Simulation summary

Crystal & Space group & Method & Bulk elastic modulus [GPa] & lab value \\
\hline
zinc-blende BeS & F-43m & PBE & 93 & bulk modulus = 105 GPa \\
Al$_{3}$BP$_{4}$ & P$\bar{4}$3m & PET-OMAD-S (machine-learned potential) & 97 & - \\
Pd$_{2}$Ta & Immm & PBEsol & 234 & - \\
TaTiW$_{2}$ & P4mm & PET-OMat-S (machine-learned potential) & 198 & - \\
CaMg3S4 & Pm-3m & PET-OMAD-S (machine-learned potential) & 75 & - \\
AsPd$_{2}$ & Cmc2$_{1}$ & r²SCAN & 126 & - \\
KLiTe & P4/nmm & PBEsol & 21 & - \\
Sc2Ni3GaSi4 & Ibam & r²SCAN & 146 & - \\
AuCuSn & I4/mmm & PBEsol & 109 & - \\
NbRe$_{2}$ & P$\bar{3}$m1 & PBEsol & 314 & - \\
Au$_{2}$CuIn & P3m1 & PBEsol & 122 & - \\
LaIn7 & P4/mmm & r²SCAN & 48 & - \\